Computed values

Q: What does r2SCAN+rVV10 give for Cs4Th2P6S18 in P-1?
A: The electron density-of-states effective mass is 5.6 mₑ, the electron effective density of states (Nc) at 300 K is 3.3e+20 per cm³, the splitting between the lowest and second-lowest conduction bands is 0.00 eV, the effective hole mass is 3.5 mₑ, the hole DOS effective mass is 5.1 mₑ and the valence band effective density of states Nv at 300 K is 2.9e+20 per cm³.

Task: estimate the r2SCAN+rVV10 result for CdAg2I4 in I-42m.
Answer: E_form -0.44 eV/atom

Task: estimate the r2SCAN result for In3Mn2Hf3 in P-62m.
Answer: EFG Vzz (Hf) 19.3 ×10²¹ V/m², asymmetry parameter of the electric field gradient at Hf 0.40, magnitude of CQ(Hf) 1570 MHz, highest ν_NQR(Hf) 331 MHz, EFG Vzz (Mn) 0.29 ×10²¹ V/m² and asymmetry parameter of the electric field gradient at Mn 0.00

Q: What does HSE06 give for TiCrLaBaO6 in Pmma?
A: The calculated direct band gap is 2.49 eV.

Task: estimate the r2SCAN result for CuEuAs in P63/mmc.
Answer: net spin moment 2.33 μB/atom
When it is measured, the saturation moment per atom is 2.347 μB (hexagonal BeZrSi-type, single crystal, in a saturating field, 2 K, magnetometry).

Task: estimate the r2SCAN result for the (110) Zn5Cu4Ag surface in P4/mmm (4.0 Å film).
Answer: avg. NN distance rNN 2.496 angstrom, slab thickness between the outermost nuclei 2.573 angstrom and min. internuclear distance 2.461 angstrom

Q: What does r2SCAN+U give for monazite CrLaO4?
A: The rms atomic displacement of lanthanum per Cartesian direction at 298 K is 0.080 angstrom, the rms atomic displacement of chromium per Cartesian direction at 298 K is 0.075 angstrom and the rms atomic displacement of oxygen per Cartesian direction at 298 K is 0.104 angstrom.

Q: What does r2SCAN give for SnCrRh2 in I4/mmm?
A: The modulus of elasticity in shear is 93.3 GPa, the Young modulus is 240 GPa, the Poisson's ratio (μ) is 0.29, the theoretical density is 10.3 g/cm^3, the hydrostatic bulk modulus is 188 GPa and the universal anisotropy is 0.51.

Task: estimate the r2SCAN result for GaIn2Sc in P4/mmm.
Answer: modulus of elasticity in shear 27.8 GPa, Young modulus 73.6 GPa, Poisson's ratio (μ) 0.32, theoretical density 6.86 g/cm^3, hydrostatic bulk modulus 69.7 GPa and universal anisotropy 0.16

Task: estimate the r2SCAN+rVV10 result for SnIn2MgBr6 in R3.
Answer: number of electrons in occupied 4p states per Br atom 5.5 and occupied Br 4p band center relative to the valence band maximum -2.24 eV

Task: estimate the r2SCAN result for the (100) Mo5Ge3 surface in I4/mcm.
Answer: work function Φ 4.05 eV

Q: What does r2SCAN give for GaIrRuMg in F-43m (on the lattice of MgRuIrSn)?
A: The electron-phonon interaction constant lambda is 0.769 and the electron mean free path at 300 K is 3.372 nm.

Q: What does r2SCAN+rVV10 give for BaMg3GeBiI in P-3m1?
A: The E_form is -0.83 eV/atom.

Task: estimate the r2SCAN result for GaCo2Ge2 in C2/c.
Answer: NN Co–Ge separation 2.31 angstrom and NN Co–Ga separation 2.40 angstrom

Task: estimate the r2SCAN result for Nb4ZnSnC2 in P-6m2.
Answer: EFG Vzz (Zn) -8.71 ×10²¹ V/m², asymmetry parameter of the electric field gradient at Zn 0.00, magnitude of CQ(Zn) 25.7 MHz, highest ν_NQR(Zn) 7.71 MHz, EFG Vzz (Sn) -25.9 ×10²¹ V/m² and asymmetry parameter of the electric field gradient at Sn 0.00

Task: estimate the r2SCAN result for In2Pt3 in P63/mmc.
Answer: averaged Pt self-IFC 150 N/m and averaged In self-IFC 130 N/m

Task: estimate the r2SCAN result for ordered TiSb0.5P0.5 in R3m.
Answer: reflectivity at 450 nm 45 %, reflectivity at 550 nm 47 %, reflectivity at 633 nm 49 % and reflectivity at 650 nm 50 %

Q: What does r2SCAN give for ZrAl5 in Cmmm (remark: elastically unstable)?
A: The elastic modulus c11 is 141 GPa, the elastic modulus c12 is 84.2 GPa, the elastic modulus c13 is 88.2 GPa, the elastic modulus c22 is 134 GPa, the elastic modulus c23 is 64.4 GPa and the elastic modulus c33 is 167 GPa.

Task: estimate the r2SCAN+D3(BJ) result for a neutral Se vacancy (V_Se) (site 9 of 9) in Sn3Ta2SSe9 in P1 (30-atom cell, from the pure elements).
Answer: ΔEf 1.59 eV

Task: estimate the r2SCAN+rVV10 result for the (101) BiAl2Sb surface in I-42d (top layer half a plane of Bi, then Al, from the bulk band edges).
Answer: surface IP 4.55 eV

Task: estimate the r2SCAN+rVV10 result for PdY8S3 in P63mc.
Answer: saturation magnetisation μ_0M_s 0.00 T and P(EF) -6 %

Task: estimate the r2SCAN+rVV10 result for PuLa2Na3S6 in C2/m.
Answer: number of electrons in occupied 5d states per La atom 1.7, number of electrons in occupied 4f states per La atom 0.2, occupied La 4f band center relative to the valence band maximum -2.16 eV, number of electrons in occupied 6d states per Pu atom 2.0, number of electrons in occupied 5f states per Pu atom 5.3 and occupied Pu 5f band center relative to the valence band maximum -0.61 eV

Q: What does r2SCAN+rVV10 with HSE06 band edges give for substitutional Nb on the Hf site (Nb_Hf) in HfTl2Se3 in P21/m?
A: The (0/+1) CTL above the VBM is 0.18 eV, the (0/+1) CTL below the CBM is 0.84 eV, the (−1/0) CTL above the VBM is 0.64 eV, the (−1/0) CTL below the CBM is 0.38 eV, the (−2/−1) CTL above the VBM is 0.96 eV and the (−2/−1) CTL below the CBM is 0.07 eV.

Q: What does r2SCAN+rVV10 give for PtSrSb2 in P21/m?
A: The elastic modulus c11 is 90.4 GPa, the elastic modulus c12 is 49.3 GPa, the elastic modulus c13 is 55.4 GPa, the elastic modulus c22 is 113 GPa, the elastic modulus c23 is 59.6 GPa and the elastic modulus c33 is 119 GPa.

Task: estimate the r2SCAN result for VTaCu6Se8 in P-4m2.
Answer: lowest optical-branch frequency at the BZ center (negative for an imaginary mode) 39.98 cm⁻¹, average κL at 300 K 5.314 W m-1 K-1, lattice thermal conductivity perpendicular to the c axis at 300 K 5.388 W m-1 K-1, c-axis lattice thermal conductivity at 300 K 5.164 W m-1 K-1 and mean κ_lat of the monoisotopic crystal at T = 300 K 5.360 W m-1 K-1

Task: estimate the r2SCAN+rVV10 result for the (11-2) TiLi2Se3 surface in C2/m.
Answer: surface energy γ 0.54 J/m2

Task: estimate the HSE06+D3 result for Ra3Sc2O5I2 in I4/mmm.
Answer: E_form -2.99 eV/atom

Task: estimate the HSE06 + SOC result for conduction electrons in Th3P4-type Th3Sb4.
Answer: maximum power factor divided by relaxation time at 600 K with a Seebeck coefficient magnitude of at least 100 μV/K 8.7 ×10¹⁰ W/(m K² s) and maximum power factor divided by relaxation time at 900 K with a Seebeck coefficient magnitude of at least 100 μV/K 18 ×10¹⁰ W/(m K² s)

Task: estimate the r2SCAN with HSE06 band edges result for substitutional Sb on the Te site (Sb_Te) in SrBa2TeO6 in R-3 (in the growth that favours it most).
Answer: midgap formation energy -0.85 eV

Q: What does r2SCAN give for CsCl-type CdEr?
A: The L* (CIELAB colour) is 76, the a* coordinate in CIELAB color space is 2, the b* coordinate in CIELAB colour space is 1 and the C* value in CIELAB color space is 2.

Task: estimate the HSE06 result for AlSe in P63/mmc.
Answer: calculated energy band gap 1.81 eV

Q: What does r2SCAN give for Pt2Y5As in I4/mcm?
A: The absorptive part of the interband relative permittivity at 0.5 eV is 58, the absorptive part of the interband relative permittivity at 0.75 eV is 41, the absorptive part of the interband relative permittivity at 1 eV is 33, the absorptive part of the interband relative permittivity at 1.25 eV is 26, the absorptive part of the interband relative permittivity at 1.5 eV is 24 and the absorptive part of the interband relative permittivity at 2 eV is 13.